Computed values

| crystal | space group | case | theory | result | experiment |
|---|---|---|---|---|---|
| In4P6S18 | P2_1/c, No. 14 | - | r2SCAN0 | a-axis lattice constant 7.095 Å; cell length b 10.553 Å; c-axis lattice parameter 18.298 Å; β 106.73 degrees | - |
| LBO (LBO) | Pna2_1, No. 33 | - | HSE06+D3 | a-axis lattice constant 8.310 Å; cell length b 7.295 Å; c-axis lattice parameter 5.180 Å | a = 8.445, b = 7.365, c = 5.156 Å (273 K, diffraction, on the paper's own axes) |
| In4NP2As | Pmm2, No. 25 | - | DFT-r2SCAN | a-axis lattice constant 4.041 Å; cell length b 8.181 Å; c-axis lattice parameter 5.658 Å; density 5.417 g/cm^3; average nearest-neighbor distance ⟨dNN⟩ 2.379 Å; avg. NN distance (In) 2.301 Å | - |
| SnSi3O8 | Immm | -2.25% uniaxial strain along [100] | DFT-r2SCAN | a-axis lattice constant 5.518 Å; cell length b 6.094 Å; c-axis lattice parameter 6.283 Å; density 5.202 g/cm^3; average nearest-neighbor distance ⟨dNN⟩ 1.781 Å; minimum first-shell coordination distance d_min of Si 1.742 Å | - |
| PtRu2Zr3 | P4/mmm, No. 123 | +3% biaxial strain parallel to (001) | DFT-r2SCAN | a-axis lattice constant 3.347 Å; c-axis lattice parameter 9.640 Å; density 10.32 g/cm^3; average nearest-neighbor distance ⟨dNN⟩ 2.851 Å; minimum first-shell coordination distance d_min of Pt 2.878 Å; maximum first-shell Pt–neighbour separation r_max 3.347 Å | - |
| PtSrF6 | R-3m, No. 166 | - | DFT-HSE06 | a-axis lattice constant 7.298 Å; c-axis lattice parameter 7.085 Å; density 6.046 g/cm^3; average nearest-neighbor distance ⟨dNN⟩ 2.034 Å; average distance between Sr and its 12 nearest neighbours 2.737 Å | - |
| SnPt3Se8 | P-3m1 | Nb substituting for Pt (site 1 of 2), 1 in 9 | r2SCAN+D3(BJ) | a-axis lattice constant 3.730 Å; c-axis lattice parameter 22.66 Å; average distance from the dopant site to its 6 nearest neighbors 2.640 Å; ΔV/V (per-atom volumes) 1.781 % | - |